{"formula": "monoclinic Ba3(SeO3)2Br2", "sg": "C2/c, No. 15", "xc": "HSE06", "calculated smallest valence-to-conduction band separation at the same k-point [eV]": 5.58, "calculated Eg^SOC [eV]": 5.56}
{"formula": "Mg3Al7Si4O22", "sg": "Amm2", "xc": "r2SCAN", "calculated smallest valence-to-conduction band separation at the same k-point [eV]": 1.42}
{"formula": "monoclinic Ca2CuIrO6", "sg": "C2/m, No. 12", "xc": "r2SCAN+U", "calculated smallest valence-to-conduction band separation at the same k-point [eV]": 0.84, "calculated Eg^SOC [eV]": 0.60}
{"formula": "double perovskite Ca2GaTaO6", "xc": "HSE06", "calculated smallest valence-to-conduction band separation at the same k-point [eV]": 6.21, "theoretical density [g/cm3]": 6.18, "formation energy ΔEcp relative to the most competing phases [meV atom⁻¹]": 0}
{"formula": "InPuSnBr6", "sg": "P-31c", "xc": "r2SCAN+rVV10", "calculated smallest valence-to-conduction band separation at the same k-point [eV]": 0.93, "calculated Eg^SOC [eV]": 0.86}
{"formula": "tetragonal CuNiPuO6", "sg": "P42nm, No. 102", "xc": "HSE06", "calculated smallest valence-to-conduction band separation at the same k-point [eV]": 0.99}
{"formula": "GeSe", "sg": "R-3m", "xc": "HSE06", "calculated smallest valence-to-conduction band separation at the same k-point [eV]": 0.44, "measured": "GeSe (Pnma): smallest direct gap 1.15 eV (single crystal, room-temperature absorption)"}
{"formula": "UGeCl6", "sg": "R-3", "xc": "HSE06", "calculated smallest valence-to-conduction band separation at the same k-point [eV]": 2.68}
{"formula": "Ag2AsPSe4", "sg": "P1", "xc": "HSE06", "calculated smallest valence-to-conduction band separation at the same k-point [eV]": 2.30, "calculated Eg^SOC [eV]": 2.14}
{"formula": "trigonal CaMnTeO6", "sg": "P312, No. 149", "xc": "GW (G₀W₀@r2SCAN)", "calculated smallest valence-to-conduction band separation at the same k-point [eV]": 4.49, "calculated Eg^SOC [eV]": 4.40, "Z factor at the valence band edge": 0.72, "quasi-particle pole strength at the conduction band bottom": 0.72}
{"formula": "orthorhombic arsenic(III) selenide (As2Se3)", "sg": "Pnma, No. 62", "xc": "HSE06+D3", "calculated smallest valence-to-conduction band separation at the same k-point [eV]": 1.27, "calculated Eg^SOC [eV]": 1.15, "theoretical density [g/cm3]": 5.62, "formation energy ΔEcp relative to the most competing phases [meV atom⁻¹]": 23, "measured": "As2Se3 (amorphous): optical gap 1.76 eV (298 K, Tauc gap), density 4.65 g/cm³; As2Se3 (phase not stated): smallest direct gap 2.2 eV (single crystal, optical absorption and photoconduction)"}
{"formula": "trigonal CsRbZn2Sb2", "sg": "P-3m1, No. 164", "xc": "HSE06", "calculated smallest valence-to-conduction band separation at the same k-point [eV]": 1.25, "calculated Eg^SOC [eV]": 1.02, "calculated Eg^dir (with SOC) [eV]": 1.03}
{"formula": "elpasolite caesium silver antimony chloride", "xc": "HSE06", "calculated smallest valence-to-conduction band separation at the same k-point [eV]": 3.29}
{"formula": "monoclinic magnesium metavanadate (MgV2O6)", "sg": "C2/c, No. 15", "xc": "r2SCAN", "calculated smallest valence-to-conduction band separation at the same k-point [eV]": 3.29}
{"formula": "orthorhombic LiMgCrO4", "sg": "Cmcm, No. 63", "xc": "HSE06", "calculated smallest valence-to-conduction band separation at the same k-point [eV]": 2.51}
{"formula": "tetragonal U2O2IBr", "sg": "P4mm, No. 99", "xc": "HSE06", "calculated smallest valence-to-conduction band separation at the same k-point [eV]": 2.17}